When Pt₈SiB₂ (C2/m, no. 12) is calculated with r2SCAN, the ΔE_hull is 74 meV atom⁻¹, the crystal binding energy relative to isolated atoms is 6.00 eV/atom, the density of states at the Fermi level is 0.34 per eV per atom, the unenhanced Sommerfeld coefficient γ is 8.8 mJ/(mol K²), the calculated density is 17.1 g/cm3 and the formation enthalpy with spin-orbit coupling is -0.277 eV/atom.

We ran PBEsol on Mo3Cu (Cmmm) and found that its wavenumber of the lowest-lying optical phonon at the Brillouin zone centre (negative if imaginary) is 71.08 cm-1, its directionally averaged linear coefficient of thermal expansion (CTE) at 300 K is 7.390 ×10⁻⁶ K⁻¹, its macroscopic Grüneisen parameter at 300 K is 1.961, its Cp at 300 K is 96.44 J/(mol K) and its entropy (298.15 K) is 125.12 J/(mol K).

When Sc₄PdAl (F4̄3m, no. 216) is calculated with r2SCAN, the ΔE_hull is 8 meV atom⁻¹, the crystal binding energy relative to isolated atoms is 4.48 eV/atom, the density of states at the Fermi level is 0.84 per eV per atom, the unenhanced Sommerfeld coefficient γ is 11.88 mJ/(mol K²) and the calculated density is 4.08 g/cm3.

We ran r2SCAN on Mg₈Ga₃Ge₂ (Cmmm, no. 65) and found that its ΔE_hull is 67 meV atom⁻¹, its crystal binding energy relative to isolated atoms is 2.49 eV/atom, its density of states at the Fermi level is 0.20 per eV per atom, its unenhanced Sommerfeld coefficient γ is 6.1 mJ/(mol K²) and its calculated density is 3.35 g/cm3.

We ran PBEsol on HfZr₃C (Pm3̄m, no. 221) and found that its wavenumber of the lowest-lying optical phonon at the Brillouin zone centre (negative if imaginary) is 133.6 cm-1, its directionally averaged linear coefficient of thermal expansion (CTE) at 300 K is 4.790 ×10⁻⁶ K⁻¹, its macroscopic Grüneisen parameter at 300 K is 0.987, its Cp at 300 K is 115.95 J/(mol K) and its entropy (298.15 K) is 167.40 J/(mol K).

When Zr₂N₂S (P3̄m1, no. 164) is calculated with PET-OMAD-S (machine-learned potential), the entropy (298.15 K) is 95.60 J/(mol K).

We ran PBEsol+DMFT on CoNi₅S₈ (F4̄3m, no. 216) (uniaxial strain ∥ [110]: +0.8%) and found that its Sommerfeld parameter γ is 22.89 mJ/(mol K²).

When La₂MgPdO₆ (R3̄, no. 148) is calculated with r2SCAN, the Cv (T = 50 K) is 37 J/(mol K), the Cv (T = 100 K) is 88 J/(mol K), the Cv (T = 200 K) is 160 J/(mol K), the Cv (T = 298 K) is 197 J/(mol K), the Cv (T = 600 K) is 234 J/(mol K) and the Cv (T = 1000 K) is 243 J/(mol K).

Measurements on GaN (P63mc) find a linear thermal expansion coefficient of 5.6 10⁻⁶/K (single crystal, substrate), a heat capacity of 36 J/(mol K) and a standard entropy of 36.4 J/(mol K) (at 298 K, by low-temperature heat-capacity calorimetry). When cubic GaN is calculated with PBEsol, the directionally averaged linear coefficient of thermal expansion (CTE) at 300 K is 3.887 ×10⁻⁶ K⁻¹, the macroscopic Grüneisen parameter at 300 K is 0.847, the Cp at 300 K is 35.58 J/(mol K) and the entropy (298.15 K) is 32.78 J/(mol K).

When V₆AlGa (P4̄m2, no. 115) is calculated with PBEsol+DMFT, the Sommerfeld parameter γ is 62.536 mJ/(mol K²).

We ran PBEsol on GaAl3N4 (Pm) and found that its wavenumber of the lowest-lying optical phonon at the Brillouin zone centre (negative if imaginary) is 171.4 cm-1, its directionally averaged linear coefficient of thermal expansion (CTE) at 300 K is 3.279 ×10⁻⁶ K⁻¹, its macroscopic Grüneisen parameter at 300 K is 0.794, its Cp at 300 K is 127.36 J/(mol K) and its entropy (298.15 K) is 93.28 J/(mol K).

When Ni₈Zr₅Ti₃ (I4/mmm, no. 139) is calculated with PBEsol+DMFT, the Sommerfeld parameter γ is 61.02 mJ/(mol K²).

Measurements on La2Zr2O7 (pyrochlore, Fd-3m) find a linear thermal expansion coefficient of 9.1 10⁻⁶/K (293 to 1273 K, mean value). We ran PBEsol on La₂Zr₂O₇ (C2/m, no. 12) and found that its wavenumber of the lowest-lying optical phonon at the Brillouin zone centre (negative if imaginary) is 83.18 cm-1, its directionally averaged linear coefficient of thermal expansion (CTE) at 300 K is 0.077 ×10⁻⁶ K⁻¹, its macroscopic Grüneisen parameter at 300 K is 0.011, its Cp at 300 K is 222.2 J/(mol K) and its entropy (298.15 K) is 257.2 J/(mol K).

When NaLi2PuBi2 (P-3m1) is calculated with r2SCAN+rVV10, the ΔE_hull is 0.0 meV atom⁻¹, the crystal binding energy relative to isolated atoms is 2.86 eV/atom, the density of states at the Fermi level is 0.11 per eV per atom, the unenhanced Sommerfeld coefficient γ is 1.50 mJ/(mol K²), the calculated density is 7.82 g/cm3 and the formation enthalpy with spin-orbit coupling is -0.639 eV/atom.

We ran r2SCAN on TiMnSb (Pnma) and found that its ΔE_hull is 17 meV atom⁻¹, its crystal binding energy relative to isolated atoms is 3.87 eV/atom, its density of states at the Fermi level is 0.29 per eV per atom, its unenhanced Sommerfeld coefficient γ is 2.04 mJ/(mol K²), its calculated density is 6.78 g/cm3 and its formation enthalpy with spin-orbit coupling is -0.385 eV/atom.

When Cu2MnSiS4 (I-42m) is calculated with r2SCAN, the S_vib(50 K) is 24.8 J/(mol K), the S_vib(100 K) is 74.4 J/(mol K), the S_vib(200 K) is 161.6 J/(mol K), the S_vib(298 K) is 228.0 J/(mol K), the S_vib(600 K) is 357.6 J/(mol K) and the S_vib(1000 K) is 457.6 J/(mol K).

We ran PBEsol+DMFT on La2CuO4 (I4/mmm) (on the lattice of Gd2CuO4) and found that its Sommerfeld parameter γ is 2.758 mJ/(mol K²).

We ran r2SCAN on BaCu₄As₂ (Cmmm, no. 65) and found that its ΔE_hull is 18 meV atom⁻¹, its crystal binding energy relative to isolated atoms is 3.76 eV/atom, its density of states at the Fermi level is 0.40 per eV per atom, its unenhanced Sommerfeld coefficient γ is 6.58 mJ/(mol K²) and its calculated density is 6.95 g/cm3.

When CrMn₂Si (Fm3̄m, no. 225) is calculated with PBEsol+DMFT, the Sommerfeld parameter γ is 11.792 mJ/(mol K²).

When Co₃IrAl₃Ga (Pmmm, no. 47) is calculated with PBEsol+DMFT, the Sommerfeld parameter γ is 12.064 mJ/(mol K²).

We ran r2SCAN on Chevrel phase CaMo₆S₈ and found that its Cv (T = 50 K) is 68 J/(mol K), its Cv (T = 100 K) is 171 J/(mol K), its Cv (T = 200 K) is 292 J/(mol K), its Cv (T = 298 K) is 333 J/(mol K), its Cv (T = 600 K) is 363 J/(mol K) and its Cv (T = 1000 K) is 370 J/(mol K).

We ran r2SCAN on Ni₃Pd (P6₃/mmc, no. 194) and found that its ΔE_hull is 80 meV atom⁻¹, its crystal binding energy relative to isolated atoms is 4.44 eV/atom, its density of states at the Fermi level is 1.28 per eV per atom, its unenhanced Sommerfeld coefficient γ is 12.04 mJ/(mol K²) and its calculated density is 9.97 g/cm3.

We ran r2SCAN on SrPdAu₄ (P6̄m2, no. 187) and found that its ΔE_hull is 0.0 meV atom⁻¹, its crystal binding energy relative to isolated atoms is 3.80 eV/atom, its density of states at the Fermi level is 0.27 per eV per atom, its unenhanced Sommerfeld coefficient γ is 3.84 mJ/(mol K²), its calculated density is 13.14 g/cm3 and its formation enthalpy with spin-orbit coupling is -0.541 eV/atom.

When Mg₂NiSi (P6₃/mmc, no. 194) is calculated with r2SCAN, the ΔE_hull is 65 meV atom⁻¹, the crystal binding energy relative to isolated atoms is 3.46 eV/atom, the density of states at the Fermi level is 0.36 per eV per atom, the unenhanced Sommerfeld coefficient γ is 3.36 mJ/(mol K²) and the calculated density is 3.60 g/cm3.

We ran PBEsol+DMFT on FeZn6 (Fm-3m) (+3% biaxial strain in the (111) plane) and found that its Sommerfeld parameter γ is 15.085 mJ/(mol K²).

We ran PBEsol on VB₃ (R3̄m, no. 166) and found that its wavenumber of the lowest-lying optical phonon at the Brillouin zone centre (negative if imaginary) is 309.1 cm-1, its directionally averaged linear coefficient of thermal expansion (CTE) at 300 K is 4.642 ×10⁻⁶ K⁻¹, its macroscopic Grüneisen parameter at 300 K is 1.061, its Cp at 300 K is 60.88 J/(mol K) and its entropy (298.15 K) is 41.00 J/(mol K).

When Ni₂FeRhO₆ (R3, no. 146) is calculated with r2SCAN+U, the Cv (T = 50 K) is 15 J/(mol K), the Cv (T = 100 K) is 63 J/(mol K), the Cv (T = 200 K) is 148 J/(mol K), the Cv (T = 298 K) is 191 J/(mol K), the Cv (T = 600 K) is 232 J/(mol K) and the Cv (T = 1000 K) is 243 J/(mol K).

We ran PET-OMAD-S (machine-learned potential) on LuScB2O6 (R-3) and found that its directionally averaged linear coefficient of thermal expansion (CTE) at 300 K is 2.593 ×10⁻⁶ K⁻¹, its macroscopic Grüneisen parameter at 300 K is 0.380, its Cp at 300 K is 167.3 J/(mol K) and its entropy (298.15 K) is 175.9 J/(mol K).

We ran r2SCAN on ZrPt₅As (P4/mmm, no. 123) and found that its ΔE_hull is 29 meV atom⁻¹, its crystal binding energy relative to isolated atoms is 6.04 eV/atom, its density of states at the Fermi level is 0.36 per eV per atom, its unenhanced Sommerfeld coefficient γ is 5.95 mJ/(mol K²), its calculated density is 16.28 g/cm3 and its formation enthalpy with spin-orbit coupling is -0.711 eV/atom.

When Sc7Hf (Immm) is calculated with r2SCAN, the ΔE_hull is 79 meV atom⁻¹, the crystal binding energy relative to isolated atoms is 4.24 eV/atom, the density of states at the Fermi level is 1.11 per eV per atom, the unenhanced Sommerfeld coefficient γ is 21.04 mJ/(mol K²), the calculated density is 4.22 g/cm3 and the formation enthalpy with spin-orbit coupling is 0.077 eV/atom.

When Ca₂NiPtIn₄ (Amm2, no. 38) is calculated with PBEsol+DMFT, the Sommerfeld parameter γ is 9.504 mJ/(mol K²).

We ran r2SCAN on MgNi₂Al (P4/mmm, no. 123) and found that its ΔE_hull is 15 meV atom⁻¹, its crystal binding energy relative to isolated atoms is 4.07 eV/atom, its density of states at the Fermi level is 0.54 per eV per atom, its unenhanced Sommerfeld coefficient γ is 5.12 mJ/(mol K²) and its calculated density is 5.50 g/cm3.